| formula | space group | system | functional | remark | result | measured |
|---|---|---|---|---|---|---|
| orthorhombic La3TaO7 | Pnma | - | HSE06 hybrid DFT | - | theoretical minimum direct band gap 5.19 eV; theoretical SOC-corrected band gap 5.14 eV; crystallographic density Dx 7.08 g/cm3; E_compound − E_competing phases -47 meV atom⁻¹ | La3TaO7 (orthorhombic weberite, Cmcm): band gap 4.6 eV |
| trigonal La5Sm3O12 | P3m1 | - | HSE06 hybrid DFT | 4f levels left out | theoretical minimum direct band gap 5.48 eV; theoretical SOC-corrected band gap 5.27 eV | - |
| triclinic Mg10V2O13 | P-1 | - | HSE06 hybrid DFT | - | theoretical minimum direct band gap 3.13 eV | - |
| monoclinic Sr3YbI8 | Cm | - | r²SCAN+rVV10 | - | theoretical minimum direct band gap 1.26 eV; theoretical SOC-corrected band gap 0.73 eV | - |
| orthorhombic CoI2F2 | Cmmm | - | HSE06 hybrid DFT | - | theoretical minimum direct band gap 0.17 eV | - |
| monoclinic ZrSe2S | P21/m | - | HSE06 hybrid DFT | - | theoretical minimum direct band gap 1.34 eV; theoretical SOC-corrected band gap 1.21 eV | - |
| monoclinic Gd2Cl5 | P21/m | - | HSE06 hybrid DFT | - | theoretical minimum direct band gap 1.47 eV | - |
| tetragonal Cu2InGaSe4 | I-4 | - | HSE06 hybrid DFT | - | theoretical minimum direct band gap 1.08 eV; theoretical SOC-corrected band gap 1.00 eV; theoretical lowest direct bandgap including spin-orbit interaction 1.00 eV | - |
| TmYO2(OH)2 | Pm | - | HSE06 hybrid DFT | 4f levels left out | theoretical minimum direct band gap 5.81 eV | - |
| hexagonal Ca3SnO | P63/mmc | - | HSE06 hybrid DFT | - | theoretical minimum direct band gap 0.88 eV; theoretical SOC-corrected band gap 0.81 eV; crystallographic density Dx 3.63 g/cm3; E_compound − E_competing phases 29 meV atom⁻¹ | - |
| C12H10Cl2N2O2 | P-1 | - | r²SCAN+rVV10 | - | theoretical minimum direct band gap 3.45 eV | - |
| cubic Na2OsF7 | Fd-3m | - | r2SCAN meta-GGA | - | theoretical minimum direct band gap 2.22 eV | - |
| monoclinic K2Ni2CoO6 | C2/m | - | HSE06 hybrid DFT | - | theoretical minimum direct band gap 2.20 eV | - |
| rhombohedral La3YZr4O14 | R-3m | - | GW (G₀W₀@r²SCAN) | - | theoretical minimum direct band gap 5.76 eV; quasi-particle pole strength at the valence band top 0.77; Z factor at the conduction band edge 0.82; theoretical SOC-corrected band gap 5.73 eV; theoretical lowest direct bandgap including spin-orbit interaction 5.73 eV | - |
| trigonal Bi4GeTe7 | P-3m1 | - | GGA-PBEsol | - | theoretical minimum direct band gap 0.33 eV | band gap 0.17 eV (layered, alternating Bi2Te3 quintuple and GeBi2Te4 septuple layers, PbBi4Te7 type, single crystal, 23 K, ARPES) |
| PbHf3O8 | Immm | - | HSE06 hybrid DFT | - | theoretical minimum direct band gap 3.10 eV; crystallographic density Dx 9.35 g/cm3; E_compound − E_competing phases 45 meV atom⁻¹ | - |
| monoclinic K4Mo2O6S2·3H2O | C2/c | - | HSE06 hybrid DFT | - | theoretical minimum direct band gap 4.41 eV; theoretical SOC-corrected band gap 4.38 eV | - |
| tetragonal Cu2FeSiSe4 | I-42m | - | HSE06 hybrid DFT | - | theoretical minimum direct band gap 2.24 eV | - |
| Sr2Mn2NCl5 | P-421m | - | r²SCANh | - | theoretical minimum direct band gap 1.75 eV; crystallographic density Dx 3.27 g/cm3 | - |
| orthorhombic CaInGaO4 | Pnma | - | HSE06 hybrid DFT | - | theoretical minimum direct band gap 3.91 eV; crystallographic density Dx 5.18 g/cm3; E_compound − E_competing phases 20 meV atom⁻¹ | - |
| Cs2AgVS4 | Fddd | on the r2SCAN+rVV10 structure | LC-ωPBE | - | theoretical minimum direct band gap 7.42 eV | - |
| orthorhombic MgNiTiO(PO4)2 | Pnma | - | HSE06 hybrid DFT | - | theoretical minimum direct band gap 4.59 eV | - |
| rhombohedral Mg7SCl12 | R-3 | - | HSE06 hybrid DFT | - | theoretical minimum direct band gap 6.14 eV; theoretical SOC-corrected band gap 6.13 eV | - |
| monoclinic Cs3Pm2SmTe6 | C2/m | - | HSE06 hybrid DFT | 4f levels left out | theoretical minimum direct band gap 2.44 eV; theoretical SOC-corrected band gap 1.58 eV; theoretical lowest direct bandgap including spin-orbit interaction 2.31 eV | - |